tetragonal Mg5ZnO6 in No. 123, under an applied pressure of 1.5 GPa | PBEsol | lowest optical phonon frequency at Γ (imaginary shown as negative) 121.2 1/cm | direction-averaged lattice contribution to the thermal conductivity at 300 K 22.35 W/mK | lattice thermal conductivity perpendicular to the c axis at 300 K 26.02 W/mK | lattice thermal conductivity κL along c at 300 K 15.01 W/mK | direction-averaged lattice contribution to the thermal conductivity at 300 K with every element isotopically pure 23.56 W/mK
monoclinic Li2NpZr2S6 in No. 12 | r2SCAN | average QTAIM charge of Li 0.91 e | average QTAIM charge of Np 1.84 e | average QTAIM charge of Zr 2.08 e | average QTAIM charge of S -1.30 e
tetragonal Ag3NiAl4 in No. 123 | MACE-MPA-0 (machine-learned potential) | bulk elastic modulus 89 GPa
orthorhombic YAg2Zn10 in No. 69 | r2SCAN | N_4d(EF) of Y in states/(eV·Y atom) 1.33 | N_4d(EF) of Ag in states/(eV·Ag atom) 0.060 | N_3d(EF) of Zn in states/(eV·Zn atom) 0.008
tetragonal CaPd2Zn9 in No. 141 | r2SCAN | principal EFG component Vzz at the Ca site 0.06 ×10²¹ V/m² | electric field gradient asymmetry η at the calcium nucleus 0.00 | size of the Ca NMR quadrupolar coupling CQ 0.055 MHz | position of the highest-frequency peak in the calcium NQR spectrum 0.012 MHz | principal EFG component Vzz at the Pd site -3.71 ×10²¹ V/m² | electric field gradient asymmetry η at the palladium nucleus 0.83
RbCuSbCl6 in P1 | HSE06 | size of the largest magnetic moment inside any copper atomic sphere 0.65 μ_B
cubic Rb2Sn2S3 in No. 199 | AMSET without the carriers' screening of phonons (r2SCAN's bands fitted to HSE06's, with spin-orbit coupling) | fraction of hole scattering due to polar phonons in the pure crystal at 600 K 98 % | AMSET peak σS² along the most favorable axis divided by σS² along the least favorable axis at equal p-type doping and 600 K 1.0 | doping-optimised p-type AMSET power factor along the most favourable axis at 600 K 2.6 μW/(cm K²) | AMSET electrical conductivity at 600 K for a hole concentration of 10¹⁹ cm⁻³ 25 S/cm | μp from AMSET at 600 K and 10¹⁹ holes/cm³ 16 cm²/Vs
orthorhombic AuC6F5 in No. 63 | r2SCAN+D3(BJ) (remark: doubtful) | hole effective mass (harmonic mean over directions) 0.736 m_e
orthorhombic Ra3SrPo4 in No. 65 | r2SCAN+rVV10 | energy separation ΔE to the next valence band 0.00 eV
monoclinic Ba2(C2HO4)2(C2O4)·2H2O in No. 14 | r2SCAN+rVV10 | shear modulus G 9.1 GPa | Young's modulus 25.0 GPa | Poisson ratio (ν) 0.37 | theoretical density 2.90 g/cm^3 | bulk modulus B 31.5 GPa | A^U 11
tetragonal BeIn2Se4 in No. 121 | r2SCAN+rVV10 | V/N 25.6 Å^3/atom
monoclinic aluminum arsenate in No. 13 | HSE06 | theoretical direct band gap 4.861 eV | modulus of rigidity (Hill average) 158.8 GPa | Young's modulus (Voigt–Reuss–Hill average) 393.4 GPa | Poisson's ratio (Voigt–Reuss–Hill average) 0.239 | polycrystalline longitudinal elastic wave velocity vl 9.385 km s⁻¹ | transverse elastic wave velocity in the polycrystal 5.499 km s⁻¹
inverse trirutile Cr2WO6 | r2SCAN+U | pressure derivative of the highest mode frequency 3.9 cm-1/GPa | mode Grüneisen parameter of the highest-frequency phonon 1.05 | lowest mode gamma of vibrations at 50 cm-1 or higher -4.8 | bulk modulus 233 GPa
rhombohedral Y3ScC2 in No. 166 | PET-MAD-S 1.6 (machine-learned potential) | elastic Debye temperature θD 333.5 K
triclinic RuMo2S4 in No. 2 | r2SCAN | shear modulus G 35.9 GPa | Young's modulus 88.1 GPa | Poisson ratio (ν) 0.23 | theoretical density 5.11 g/cm^3 | bulk modulus B 52.9 GPa | A^U 2.1
tetragonal BeAg2GeTe4 in No. 121, in the BeAg2SnTe4 lattice | PET-OMAD-S (machine-learned potential) | lowest optical phonon frequency at Γ (imaginary shown as negative) 47.44 1/cm
Cu5MnBr12 in C2/m | r2SCAN+U+rVV10 | in-plane electron mass 2.2 m_e | electron effective mass mn* (density of states) 5.5 m_e | CB effective density of states at 300 K 3.3e+20 cm^-3 | gap to the next-higher conduction band in the same spin channel 0.10 eV | hole effective mass mp* 8.0 m_e | effective hole mass in the layer plane 14 m_e
orthorhombic Ir5Ga6 in No. 71 | r2SCAN | ρλ figure of merit along the worst transport axis 31.3 ×10⁻¹⁶ Ω m²
rhombohedral YRhH6 in No. 166 | HISS | theoretical max. energy gap near EF 2.394 eV | theoretical occupied-unoccupied gap 2.394 eV
SiP in P-3m1, -0.5% biaxial strain in the (0001) plane | HSE06+D3(BJ) | theoretical VBM–CBM gap 1.05 eV; vs experimental value: unstrained SiP (Cmc21): band gap 1.71 eV
a-Si0.86Al0.09P0.05Ox | r2SCAN (remark: a learned potential made the glass) | static dielectric constant ε0 4.007
trigonal HfZr2Mn8Al in No. 156 | r2SCAN | magnetic moment 0.00 Bohr magnetons per atom
monoclinic K2NaIn3I6 in No. 12 | r2SCAN+rVV10 | size of the Na NMR quadrupolar coupling CQ 1.29 MHz | position of the highest-frequency peak in the sodium NQR spectrum 0.646 MHz
hexagonal MgNi6Ga6 in No. 191 | r2SCAN | theoretical density 7.77 g/cm^3 | formation energy with respect to competing phases 41 meV/atom | E_coh 3.95 eV/atom | total density of states (TDOS) at EF 0.48 per eV per atom